Electron transport in lithium tetrafluoroantimonate(III) (P213, cubic) was studied in HSE06 + spin-orbit coupling, where its peak thermoelectric power factor per relaxation time at 300 K equals 17 ×10¹⁰ W/(m K² s), its peak thermoelectric power factor per relaxation time at 600 K equals 19 ×10¹⁰ W/(m K² s) and its peak thermoelectric power factor per relaxation time at 900 K equals 18 ×10¹⁰ W/(m K² s).
Zn13In (Fm-3c, cubic) was studied in DFT-r2SCAN, where its volume equals 15.9 Å3/atom.
Ti9ZnAl2 (P4/mmm) was studied in DFT-r2SCAN, where its ρλ product along the least favorable axis equals 20.6 ×10⁻¹⁶ Ω m².
Within SevenNet-0 (machine-learned potential), Ba2GeSe4 (Ama2, orthorhombic) is found to have a GH of 7.81 GPa, a modulus of elasticity (Hill average) of 21.00 GPa, a ν_VRH of 0.343, a polycrystalline longitudinal elastic wave velocity vl of 2.653 km/s, a transverse acoustic velocity vT in polycrystalline form of 1.296 km/s and an elastic Debye temperature θD of 134.0 K.
Within DFT-HSE06, PuMoF6 (C2/m) is found to have a computed energy band gap of 3.26 eV.
Within DFT-r2SCAN, thulium pentaphosphide (P21/m, monoclinic) is found to have a high-frequency relative permittivity of 11.8, an ionic contribution to the dielectric constant of 1.93, an index of refraction (n) of 3.43, a Δn of 0.185, a normal-incidence reflectivity from ε∞ of 0.301 and an electronic polarizability of 22.3 Å³ per formula unit.
Rb3AsSe16 (Fd-3, cubic) was studied in r2SCAN + spin-orbit coupling, where its r2SCAN band gap with spin-orbit coupling equals 1.25 eV.
CaPdAuSi2 (I-4m2, tetragonal) was studied in DFT-r2SCAN, where its Ca-3d N(EF) per eV per Ca atom equals 0.34, its Pd-4d N(EF) per eV per Pd atom equals 0.30, its Au-5d N(EF) per eV per Au atom equals 0.14 and its Si-3p N(EF) per eV per Si atom equals 0.42.
Hf2AgIn3 (P4/mmm, tetragonal) was studied in DFT-r2SCAN, where its real permittivity ε′ at 633 nm equals 2.6 and its imaginary part of the dielectric constant at a wavelength of 633 nm equals 25.
rock salt indium(II) selenide (Fm-3m, cubic) (+3% uniaxial deformation along [001]) was studied in DFT-r2SCAN (remark: without LO-TO splitting), where its ω_max(Γ) equals 108 cm-1. Experiment gives unstrained InSe (gamma (layered), R3m) a highest zone-centre phonon of 227 cm⁻¹ (Raman).
LiSn2IBr4 (C2/m, monoclinic) was studied in r2SCAN+rVV10, where its energy above the convex hull equals 28 meV per atom, its cohesive energy equals 2.97 eV atom⁻¹, its density equals 4.91 g/cc and its formation enthalpy with spin-orbit coupling equals -0.965 eV atom⁻¹.
Within DFT-r2SCAN, Ru (P63/mmc) is found to have a Ru–Ru nearest-neighbor distance of 2.66 Å.
PbSc2GeO6 (R3, rhombohedral) (same cell size and shape as PbSc2SnO6) was studied in MACE-MPA-0 (machine-learned potential) (remark: without LO-TO splitting), where its ω_max(Γ) equals 581 cm-1.
CaMg3Ga (P21/m, monoclinic) was studied in DFT-r2SCAN, where its C11 equals 64.3 GPa, its C12 equals 25.3 GPa, its C13 equals 21.4 GPa, its C22 equals 60.5 GPa, its C23 equals 27.5 GPa and its C33 equals 67.2 GPa.
Within DFT-r2SCAN, PbZrSi2O7 (C2) (remark: doubtful) is found to have a directionally averaged hole effective mass (harmonic mean) of 1.815 m0.
Within r2SCAN + spin-orbit coupling, valence-band holes in BaTiGe2O7 (C2, monoclinic) is found to have a peak thermoelectric power factor per relaxation time at 300 K of 13 ×10¹⁰ W/(m K² s), a peak thermoelectric power factor per relaxation time at 600 K of 24 ×10¹⁰ W/(m K² s) and a peak thermoelectric power factor per relaxation time at 900 K of 26 ×10¹⁰ W/(m K² s).
Within r2SCAN+D4, C3H9O3NS (P212121, orthorhombic) is found to have a bulk elastic modulus of 18 GPa.
Mn2FeIn (P4/mmm, tetragonal) was studied in DFT-r2SCAN (remark: doubtful: it relaxed to a cell whose proportions differ from the given one's by over 8%), where its formation energy per atom equals 0.06 eV atom⁻¹.
ErCoSn (Pnma) was studied in DFT-r2SCAN, where its Fermi-level density of states equals 0.53 per eV per atom.
Within r2SCAN+U, Sr4NiRh3O12 (Im-3m, cubic) is found to have a L* of 69, a colour parameter a* of -10, a CIELAB yellow-blue coordinate b* of 17 and a C* value in CIELAB color space of 20.
silver(I) cyanide (P6mm, hexagonal) was studied in rVV10 (remark: doubtful: it relaxed to a cell whose proportions differ from the given one's by over 8%), where its formation energy per atom equals 0.39 eV atom⁻¹. When AgCN (R3m) is measured, the formation enthalpy is 146.2 kJ/mol (298.16 K).
Within r2SCAN+D4, zinc blende gallium monoarsenide (F-43m, cubic) is found to have an aggregate shear modulus of 48.4 GPa, a tensile modulus (isotropic) of 120 GPa, an isotropic Poisson's ratio of 0.234, a C11 of 120 GPa, a C12 of 52.5 GPa and a C13 of 52.5 GPa. Experimentally, GaAs (F-43m) has a shear modulus of 47 GPa (polycrystal, 298 K), a Young's modulus of 116 GPa, a Poisson's ratio of 0.244 (isotropic average of measured elastic constants), a C11 of 118 GPa (293 K) and a C12 of 53.8 GPa (cubic, single crystal).
monoclinic strontium chromate(VI) was studied in DFT-r2SCAN, where its wavenumber of the most intense infrared band equals 925 cm-1, its integrated intensity of the strongest infrared absorption band equals 766 km/mol, its ΣI_IR equals 3122 km/mol and its highest polar LO phonon frequency equals 1016 cm-1.
sodium orthotitanate (P-1, triclinic) (T = 300 K) was studied in DFT-r2SCAN, where its phonon frequency below which 50% of the heat is carried equals 64 cm-1 and its phonon frequency below which 90% of the heat is carried equals 179 cm-1.